Computed values

crystal	space group	method	remark	result	experiment
Fe3Cr7O16	#1	HSE06	-	maximum local moment m_max 3.93 μ_B; magnetic polarization J 0.64 T	-
EuZrF6	#225	PBE	-	maximum local moment m_max 6.67 μ_B; magnetic polarization J 0.46 T; magnetic energy difference ΔE = E_other − EFM (lowest-energy other order) 1 meV per magnetic atom	-
NiMnTc2O6	#146	r2SCAN+U	-	maximum local moment m_max 4.04 μ_B; magnetic polarization J 0.11 T; magnetic energy difference ΔE = E_other − EFM (lowest-energy other order) -169 meV per magnetic atom	-
Li2MnSnO4	#119	r2SCAN+U	-	maximum local moment m_max 4.17 μ_B; magnetic polarization J 0.00 T; magnetic energy difference ΔE = E_other − EFM (lowest-energy other order) -37 meV per magnetic atom	-
CrV2O6	#7	r2SCAN+U	-	maximum local moment m_max 2.33 μ_B; magnetic polarization J 0.52 T; magnetic energy difference ΔE = E_other − EFM (lowest-energy other order) 1.2 meV per magnetic atom	-
copper(II) chloride (CuCl2)	#15	r2SCAN+rVV10	-	maximum local moment m_max 0.57 μ_B; magnetic polarization J 0.00 T; magnetic energy difference ΔE = E_other − EFM (lowest-energy other order) -3.3 meV per magnetic atom	CuCl2 (monoclinic layered, C2/m): ordered moment = 0.5 μB (for Cu, 2 K, neutron powder diffraction)
Cs2KNiF6	I4/mmm	r2SCAN+U	the magnetic order is undecided	maximum local moment m_max 0.91 μ_B; magnetic polarization J 0.07 T; magnetic energy difference ΔE = E_other − EFM (lowest-energy other order) 0.0 meV per magnetic atom	-
Mn2Cr4Se7S	#160	r²SCAN	-	maximum local moment m_max 4.20 μ_B; magnetic polarization J 0.86 T; magnetic energy difference ΔE = E_other − EFM (lowest-energy other order) 7 meV per magnetic atom	-
CoCuGa2	#225	r²SCAN	-	maximum local moment m_max 0.87 μ_B; magnetic polarization J 0.00 T; abs(P(EF)) 0.0 %; magnetic energy difference ΔE = E_other − EFM (lowest-energy other order) -32 meV per magnetic atom	-
EuCuGa3	#107	r²SCAN	-	maximum local moment m_max 6.76 μ_B; magnetic polarization J 0.00 T; abs(P(EF)) 0.0 %; magnetic energy difference ΔE = E_other − EFM (lowest-energy other order) -22 meV per magnetic atom	-
RbCeCu2F8	#97	r2SCAN+U	the magnetic order is undecided	maximum local moment m_max 0.80 μ_B; magnetic polarization J 0.06 T	-
Mn3W2Cl12	P31m	r2SCAN+U+rVV10	-	maximum local moment m_max 4.44 μ_B; magnetic polarization J 0.14 T; magnetic energy difference ΔE = E_other − EFM (lowest-energy other order) -133 meV per magnetic atom	-
CuMnO(PO4)	C2/c	r²SCAN	the magnetic order is undecided	maximum local moment m_max 3.30 μ_B; magnetic polarization J 0.40 T; magnetic energy difference ΔE = E_other − EFM (lowest-energy other order) -29 meV per magnetic atom	-
LaBiMn2O6	#146	PBE	-	maximum local moment m_max 3.40 μ_B; magnetic polarization J 0.76 T; abs(P(EF)) 100 %; magnetic energy difference ΔE = E_other − EFM (lowest-energy other order) 34 meV per magnetic atom	-
LiNi2MnO4	#1	PBE+U	-	maximum local moment m_max 3.52 μ_B; magnetic polarization J 0.61 T; magnetic energy difference ΔE = E_other − EFM (lowest-energy other order) -32 meV per magnetic atom	-
Lu2CuO4	I4/mmm	r²SCAN	-	maximum local moment m_max 0.48 μ_B; magnetic polarization J 0.00 T; magnetic energy difference ΔE = E_other − EFM (lowest-energy other order) -50 meV per magnetic atom	-